First-principles data

r2SCAN meta-GGA gives tetragonal In₂GaAlAs₄ (P4̄m2, tetragonal) a bulk modulus of 66 GPa.
r2SCAN meta-GGA gives tetragonal Co₃Pd₅ (P4/nmm, tetragonal) a bulk modulus of 177 GPa.
r2SCAN meta-GGA predicts that orthorhombic MoPd₂ (Immm, orthorhombic) has a bulk modulus of 241 GPa.
r2SCAN meta-GGA gives rhombohedral Ba₄Ag₂Ga (R3̄m, rhombohedral) a bulk modulus of 20 GPa.
vdW-DF-cx gives trigonal Na₃H₂F (P3̄m1, trigonal) a bulk modulus of 29 GPa.
r2SCAN meta-GGA gives cubic MgZrRhIr (F4̄3m, cubic) a bulk modulus of 178 GPa.
r2SCAN meta-GGA gives trigonal Sr₃Cu₂IrO₉ (P3̄m1, trigonal) a bulk modulus of 151 GPa.
r2SCAN meta-GGA predicts that hexagonal Fe(IO₃)₃ (iron(III) iodate) (P6₃, hexagonal) has a bulk modulus of 34 GPa. Experiment gives it a bulk modulus of 55 GPa (synchrotron powder X-ray diffraction).
r2SCAN meta-GGA gives trigonal Ho₂CF₂ (P3̄m1, trigonal) a bulk modulus of 133 GPa.
r2SCAN meta-GGA predicts that CaMgAg2 (P4/mmm) has a bulk modulus of 52 GPa.
r2SCAN meta-GGA predicts that Ti2Ni2In (P42/mnm) has a bulk modulus of 151 GPa.
r2SCAN meta-GGA predicts that cubic NiZnAs (F4̄3m, cubic) has a bulk modulus of 115 GPa.
CAM-B3LYP gives tetragonal CsCdCl₂Br (P4/mmm, tetragonal) a bulk modulus of 32 GPa.
DFT-LDA gives rhombohedral Pd₂Be₃B (R3̄m, rhombohedral) a bulk modulus of 216 GPa.
r2SCAN meta-GGA gives monoclinic Y₃CoC₄ (C2/m, monoclinic) a bulk modulus of 121 GPa.
N12 predicts that monoclinic NaAsS₂ (C2/c, monoclinic) has a bulk modulus of 24 GPa.